compound; space group; case; functional; remark; result; expt.
(100)-oriented half-Heusler YNiSb surface; -; terminated by half a plane of Ni over YSb; r2SCAN; -; surface relaxation Δz of the outer Ni atoms (relative to the slab center, outward positive) -0.48 Å; -
Li7Sn3; P21/m; -; r2SCAN; -; volume per atom 18.2 Å³/atom; volume = 18.36 Å³/atom (diffraction)
CsReCl2F6; P21/c; -; r2SCAN; -; "unsigned quadrupole coupling constant (QCC) of Re 1429 MHz; highest Re NQR frequency 422 MHz; principal component of the electric field gradient at the chlorine site 55.5 ×10²¹ V/m²; electric field gradient asymmetry η at the chlorine nucleus 0.04; unsigned quadrupole coupling constant (QCC) of Cl 110 MHz; highest Cl NQR frequency 54.9 MHz"; -
ZrO2; Pca21; Fe on Zr's site; r2SCAN with HSE06 band edges; -; "zero-phonon line for hole capture in charge state -2 3.58 eV; lattice relaxation energy for hole capture by the -2 charge state 0.87 eV; average vibrational quantum for hole capture by a center of charge -2 66 meV; lower bound on the electron–phonon coupling strength (Huang–Rhys S) for hole capture at defect charge -2 13.3; classical NMP hole-capture barrier (initial charge state -2) 2.09 eV; peak photon energy emitted if hole capture by the -2 charge state is radiative 2.70 eV"; -
FeCo2B; Pnma; -; r2SCAN; -; "density 8.06 g/cm^3; energy above the convex hull of competing phases 74 meV per atom; crystal binding energy relative to isolated atoms 5.24 eV atom⁻¹; density of states at the Fermi energy 0.59 per eV per atom"; -
Ni(111)/TiO2(110) (rutile type) interface; -; -; r2SCAN+rVV10; -; interlayer distance at the interface 1.68 Å; -
YbPtIn4; Cmcm; -; r2SCAN; -; "width of the energy range where the principal components of Re ε differ in sign 0.00 eV; average interband contribution to Im(ε) in the 800–2500 nm range 45"; -
WCrCo; Imma; -; PET-OMat-S (machine-learned potential); -; minimum optical phonon frequency ω_min at the Γ point (imaginary modes negative) 107.7 cm^-1; -
α-quartz silica; P3221; substitutional boron on the silicon site complexed with substitutional arsenic on the silicon site; PBE0; -; charge-state transition level (+1/0) referenced to the VBM 1.11 eV; -
Zr2Cd3; I4/mmm; spin-orbit: if heavy; r2SCAN with the coupling to phonons; -; r2SCAN electronic specific heat coefficient γ, including any spin-orbit correction 11.44 mJ/(mol K²); -
LaYZn2As2O2; P4mm; -; r2SCAN; -; "ΔE_hull 10 meV per atom; crystal binding energy relative to isolated atoms 4.85 eV atom⁻¹; density 6.19 g/cm^3"; -
C14H16N2NiO6; P21/c; -; r2SCAN+rVV10; -; formation energy per atom -0.42 eV atom⁻¹; -
C18H15Cl2N3O2; P-1; -; r2SCAN+rVV10; -; "electron DOS mass mde 7.7 m_e; conduction-band effective DOS at 300 K 5.4e+20 cm^-3; gap to the next-higher conduction band 0.00 eV; effective mass of holes 18 m_e; hole density-of-states effective mass 11 m_e; valence-band effective DOS at 300 K 9.1e+20 cm^-3"; -
cubic Laves phase GdMg2; -; -; r2SCAN; -; calculated electronic band gap 0.00 eV; -
ZnGaPS; R3m; -; r2SCAN; -; formation energy per atom -0.73 eV atom⁻¹; -
Nb5Ga; P2/m; +1.5% uniaxial strain along [100], other dimensions held; r2SCAN; -; "mean NN distance 2.816 Å; shortest Nb–X distance (X in the first shell) 2.783 Å; longest Nb bond length in the first coordination shell 3.441 Å"; -
pyrite-type tin dioxide; Pa-3; -0.5% uniaxial strain along [111]; HSE06; -; minimum optical phonon frequency ω_min at the Γ point (imaginary modes negative) 113.5 cm^-1; -
MoO2Cl2·H2O; Pmn21; -; r2SCAN+rVV10 and r2SCAN; -; "C44 9.9 GPa; C55 13.9 GPa; C66 16.3 GPa"; -
La4Si2O7S3; I41/amd; at 600 K; r2SCAN; -; "phonon frequency at 50% of cumulative κ_lat (grain size 100 nm) 47 cm^-1; phonon frequency at 90% of cumulative κ_lat (grain size 100 nm) 239 cm^-1"; -
Ta2Nb7; C2/m; -; PBEsol; without LO-TO splitting; ω_max(Γ) 201 cm^-1; -
Cs3AlO3; P21/c; at 300 K; r2SCAN; -; "phonon frequency at 50% of cumulative κ_lat (grain size 100 nm) 29 cm^-1; phonon frequency at 90% of cumulative κ_lat (grain size 100 nm) 309 cm^-1"; -
LiAc3Mn2O9; P-3m1; -; r2SCAN+U; -; "occupation n_2p per O atom 4.8; centre of gravity of the occupied O 2p states with respect to the top of the valence band -2.02 eV"; -
Nb2SeS2; P1; -; r2SCAN+rVV10; -; "site magnetic moment (max.) 1.12 Bohr magnetons; magnetization 0.12 T; energy gain of the FM state over the most stable alternative spin configuration 3 meV per magnetic atom"; -
mullite-type Bi2Ga4O9; -; conduction electrons; HSE06 + SOC; -; maximum power factor divided by relaxation time at 300 K with a Seebeck coefficient magnitude of at least 100 μV/K 4.0 ×10¹⁰ W/(m K² s); -
(010)-oriented Mg2CdO3 surface; Cc; terminated by MgCdO over O; r2SCAN; -; surface formation energy 1.26 J m⁻²; -
CrRuIrGa; R3m; +2% uniaxial strain along [1-100], other dimensions held; r2SCAN; -; magnetic moment per atom 0.00 μB/atom; -
(110)-oriented AgCuAl2S4 surface; I-4; -; r2SCAN+rVV10; -; surface formation energy 0.96 J m⁻²; -
Sr3LaMnCrO8; Amm2; at 600 K; r2SCAN+U; -; "third-order force as a percentage of the second-order force for classical thermal displacements 19; percent 4-phonon contribution to τ⁻¹ of heat-carrying phonons 14; percentage of lattice thermal conductivity from wave-like tunnelling 18"; -
Na2SrMnP2O8; P-3m1; on the lattice of Na2BaMnP2O8; revTPSS; -; largest local magnetic moment (spin contribution) 4.500 Bohr magnetons; -
Ca2Pt6Si3; P-62m; -; r2SCAN; -; magnetic moment per atom 0.00 μB/atom; -
In4Hf3O12; R3; -; HSE06; -; calculated smallest valence-to-conduction band separation at the same k-point 4.31 eV; -
TiPd3In; C2/c; -; r2SCAN; -; "density 10.05 g/cm^3; energy above the convex hull of competing phases 13 meV per atom; crystal binding energy relative to isolated atoms 4.49 eV atom⁻¹; density of states at the Fermi energy 0.54 per eV per atom"; -